Calculated properties

At the r2SCAN level, Zr4C2As (No. 63) shows an absorption of a small sphere in water (400 to 700 nm) of 14 μm²/μm³ and an absorption of a small sphere in water (700 to 1350 nm) of 5.7 μm²/μm³.
According to r2SCAN with HSE06 band edges, Ca2N on c-BN(110) (remark: this method failed its lab check) has an electron barrier of 2.06 eV and a hole barrier of 3.72 eV.
According to r2SCAN+rVV10, ordered In0.5Al0.5Sb (No. 33) has a volume of 31.7 Å³/atom.
At the r2SCAN+U level, RbV3F9 (No. 191) shows a field gradient Vzz (Rb) of 2.36 ×10²¹ V/m², a field gradient's asymmetry (Rb) of 0.00, a quadrupole coupling size (Rb) of 7.60 MHz, a highest NQR line (Rb) of 3.80 MHz, a field gradient Vzz (V) of -5.07 ×10²¹ V/m² and a field gradient's asymmetry (V) of 0.31.
According to r2SCAN, SrCaSi2 (Pmc21) has an energy of formation of -0.55 eV/atom.
According to r2SCAN+U, KCrF3 (C2/m) has an energy above hull of 43 meV/atom and a density of 3.38 g/cm³.
According to HSE06, Ce2UN4 (Pbam) has a sizes of the largest moments within atomic spheres (Ce) of 0.90 μB.
At the r2SCAN level, Co8H (No. 164) shows a density of 8.99 g/cm³, a cohesive energy of 4.42 eV/atom and a states at Fermi level of 0.62 per eV per atom.
At the r2SCAN level, Ca7IrN6 (No. 72) shows a shear modulus of 49.8 GPa, a Young's modulus of 126 GPa, a Poisson ratio of 0.27, a density of 4.12 g/cm³, a hydrostatic bulk modulus of 89.0 GPa and a universal anisotropy index of 0.37.
According to r2SCAN+D3, Er3Al5O12 garnet has an energy of formation of -3.65 eV/atom.
According to r2SCAN, LiTiO2 (No. 8) has a calculated band gap of 0.34 eV.
According to r2SCAN shifted to the HSE06 gap, YPS4 (I41/acd) has a refractive index at long wavelengths of 2.35, an electronic permittivity of 5.54, a refractive index at 589 nm of 2.46, a birefringence at long wavelengths of 0.049, a birefringence at 589 nm of 0.056 and a Abbe number of 16.
At the r2SCAN level, La4Mg3Ga (No. 123) shows a colour CIELAB (L*) of 81, a colour CIELAB (a*) of 0.00, a colour CIELAB (b*) of 1 and a colour CIELAB (C*) of 1.
At the r2SCAN level, Sc2Mo4Zn3C3 (No. 15) shows a states at the Fermi level per eV per atom of its element (Sc 3d) of 0.61, a states at the Fermi level per eV per atom of its element (Mo 4d) of 0.88, a states at the Fermi level per eV per atom of its element (Zn 3d) of 0.016 and a states at the Fermi level per eV per atom of its element (C 2p) of 0.11.
According to r2SCAN, Ta5B2As (No. 140) has a plasma frequency of 3.29 eV, a rms Fermi velocity of 5.30 ×10⁵ m/s, a resistivity times mean free path of 26.6 ×10⁻¹⁶ Ω m², a lowest plasma frequency of 3.25 eV, a highest plasma frequency of 3.37 eV and a resistivity times mean free path along best axis of 25.6 ×10⁻¹⁶ Ω m².
At the r2SCAN+D4 level, Nb2SbS10 (No. 18) shows a net moment of 0.00 μB/atom.
At the r2SCAN+rVV10 with HSE06 band edges level, the TiAl3(112)/CaWO4(001) interface (remark: this method failed a lab check: a barrier's change between two metals on one substrate) shows an electron barrier of 1.30 eV and a hole barrier of 4.28 eV.
According to DD-RSH-CAM, a H interstitial defect (H_i) in Bi3GaS6 (No. 36) has a transition level above valence band (+1/-1) of 1.75 eV and a transition level below conduction band (+1/-1) of 0.37 eV.
According to r2SCAN+U, BaMn(PO4)F2 (No. 14) has an electrons per atom (filled shells, O 2p) of 5.1, a band centre from the valence band top (filled shells, O 2p) of -3.17 eV, an electrons per atom (filled shells, F 2p) of 5.7 and a band centre from the valence band top (filled shells, F 2p) of -4.02 eV.
According to r2SCAN, the (110) surface of YBO3 (Cmcm) (ending in O over B and Y2BO5, from the bulk band edges) has a surface ionization energy of 6.44 eV.
At the r2SCAN with spin–orbit coupling level, MgGeP2 (I-42d) shows a undoped carriers of each sign (900 K) of 2.2e+15 per cm³.
At the r2SCAN+U+rVV10 level, RbCrCl3 (No. 15) shows a nearest neighbours (Cr–Cl) of 2.38 Å and a nearest neighbours (Rb–Cl) of 3.32 Å.
At the HSE06 level, AgGaTe2 (No. 115) shows a calculated least direct gap of 0.55 eV. As measured, AgGaTe2 (I-42d) has a band gap of 1.32 eV.
At the r2SCAN with spin–orbit coupling level, ZrSnTe4 (No. 36) (remark: The undoped crystal's own electrons and holes change the coefficient by 10 μV/K or more up to 10¹⁹ per cm³ at 600 K and up to 10²⁰ at 900 K, and the second set's often at heavier doping and lower temperature too. Those values hang on the gap, and on giving electrons and holes the same relaxation time. r2SCAN usually makes a gap too narrow. HSE06 gives these bands a gap of 0.50 eV) shows a undoped Seebeck coefficient (300 K) of 37 μV/K, a undoped Seebeck coefficient (600 K) of 15 μV/K and a undoped Seebeck coefficient (900 K) of 24 μV/K.